First-principles data

| formula | space group | case | theory | remark | result | observed |
|---|---|---|---|---|---|---|
| CsTl2LaO5 | P4/mmm | - | r2SCAN | - | mass per unit volume 8.08 g/cm^3; energy above the lowest-energy combination of other phases 22 meV atom⁻¹; energy of cohesion 4.27 eV per atom; density of states at the Fermi level 0.03 per eV per atom | - |
| Ir5Zn2GeB2 | P4/mbm | - | a learned potential, at 300 K with vibrations, on a structure that the potential relaxed and DFT didn't | - | volume at 300 K from a machine-learned potential including vibrational effects 12.67 Å³/atom | - |
| ScSeI | Pmmn | - | rev-vdW-DF2 | - | volume per atom 30.5 Å³/atom | - |
| Ba2BiInS5 | Cmc21 | - | a fit to the RPA's screening (on r2SCAN's bands) | - | inverse screening radius 1.24 Å⁻¹ | - |
| Zr3Cu4Si6 | I4/mmm | - | r2SCAN | - | magnetization M 0.00 μ_B/atom | - |
| MnP-type PdSi | Pnma | - | PBEsol | - | volume per atom 14.5 Å³/atom | volume 14.65 Å³/atom (diffraction) |
| AgNbMoO6 | P21 | gap: G0W0, wavelength: 589, thickness: 500 | r2SCAN with independent particles and G0W0's gap | - | difference in optical absorption threshold between polarizations 0.09 eV; absorption coefficient at 589 nm 0.00 per μm; IPA optical dielectric constant 5.60; V-number 15.5 | - |
| KAcThTe4S2 | I4mm | - | r2SCAN+rVV10 | - | width of the hyperbolic energy window 2.14 eV; chroma C* 26; L* colour parameter 76; a* (CIE 1976 L*a*b*) -2; color coordinate b* 26; lowest of the three principal plasma energies 0.15 eV | - |
| NaHF2 | R-3m | - | r2SCAN | - | magnetization M 0.00 μ_B/atom | - |
| SnAsTe3 | R3m | - | r2SCAN+rVV10 | - | mass per unit volume 6.41 g/cm^3; energy above the lowest-energy combination of other phases 26 meV atom⁻¹; energy of cohesion 2.90 eV per atom; density of states at the Fermi level 0.47 per eV per atom | - |
| FeSi-type RuSi | - | - | PBEsol | - | bulk modulus B 231 GPa | - |
| hexagonal La2O2S | - | [11-20], [1-100] shear strain component = +2.25% | PBE | - | nearest-neighbor distance averaged over all atoms 2.542 angstrom; shortest S–neighbor distance in the first coordination shell 3.033 angstrom; longest S bond length in the first coordination shell 3.069 angstrom | - |
| K3Be2(N3)N2 | Aea2 | - | r2SCAN | - | mass per unit volume 2.33 g/cm^3; energy above the lowest-energy combination of other phases 129 meV atom⁻¹; energy of cohesion 3.80 eV per atom | - |
| Fe2P-type Pd2Si | - | - | PBEsol | - | ρ_ph(300 K) along the most conductive axis 16.60 micro-ohm cm; electrical resistivity anisotropy ratio (max/min) 1.39; phonon-limited electrical resistivity at 77 K from the Ziman formula 4.05 micro-ohm cm; temperature coefficient of the phonon-limited resistivity at 300 K 0.35 % per K; Drude relaxation time at 300 K 12.7 fs; Drude plasma frequency ω_p from PBEsol 4.34 eV | plasma energy 2.8 eV (Drude fit to optical constants) |
| fcc Zr | - | - | LDA | - | density of states N(E) averaged over approximately E_F ± 0.2 eV 1.366 states/eV per atom; average v_F 5.320 10⁵ m/s | - |
| KNbS2 | P63/mmc | - | r2SCAN+rVV10 | - | volume per atom 19.9 Å³/atom | volume 19.65 Å³/atom (diffraction) |
| H2SiO | I41 | - | r2SCAN+D4 | - | magnetization M 0.00 μ_B/atom | - |
| RuPd3 | Pm-3m | - | PET-OMAD-S (machine-learned potential) | - | polycrystalline shear wave velocity 2.841 km s⁻¹; θ_D from elastic constants 390.6 K | - |
| CsRb4SbTe | P4/mmm | - | HSE06 | - | calculated band gap 1.13 eV | - |
| C6P2O5 | C2 | - | r2SCAN | - | formation enthalpy -1.08 eV per atom | - |
| ZrSiC2 | P3m1 | +2.4% strain applied along the [11-20] axis | PBEsol | - | volume per atom 13.3 Å³/atom | - |
| LiBePO4 | I-4 | - | r2SCAN | - | bulk modulus B 81 GPa | - |
| Ga3V3N8 | P-6 | - | SCAN | doubtful: the gap is so narrow that the bands may be crossed or inverted | calculated direct gap E_g,dir 0.708 eV | - |
| B2PSb | R3m | +3% equibiaxial strain in (0001), other strain components zero | rev-vdW-DF2 | - | lowest zone-center optical phonon frequency (negative if imaginary) 149.8 cm^-1 | - |
| MnAl2TiO6 | R3 | - | r2SCAN+U | - | minimum of the donor d character at the valence band edge and the acceptor d character at the conduction band edge 51 % | - |
| AgAcSe2 | R-3m | - | r2SCAN+rVV10 | - | mass per unit volume 7.54 g/cm^3; energy of cohesion 4.54 eV per atom | - |
| Li2SO4·H2O | P1 | - | r2SCAN | - | bulk modulus B 41 GPa | Li2SO4(H2O) (P21): bulk modulus 25.4 GPa (single crystal, 298 K, Reuss value from measured single-crystal elastic constants) |
| Lu2Pd2Pb | P4/mbm | - | r2SCAN | - | mass per unit volume 11.96 g/cm^3; energy above the lowest-energy combination of other phases -41 meV atom⁻¹; density of states at the Fermi level 0.51 per eV per atom | - |
| Cs2AuRhCl6 | P-3m1 | - | r2SCAN | - | magnetization M 0.00 μ_B/atom | - |
| Rb3Cl2 | R-3m | - | optB86b-vdW | - | mass per unit volume 2.44 g/cm^3; energy above the lowest-energy combination of other phases 38 meV atom⁻¹; density of states at the Fermi level 0.18 per eV per atom | - |
| Sb2S3 | Pnma | sheet, 2 layers | PBE+D3(BJ) | - | cleavage energy 0.57 J m⁻² | - |
| La2MgBi2I2 | R-3m | - | r2SCAN+rVV10 | - | mass per unit volume 6.22 g/cm^3; energy above the lowest-energy combination of other phases 111 meV atom⁻¹; energy of cohesion 3.77 eV per atom | - |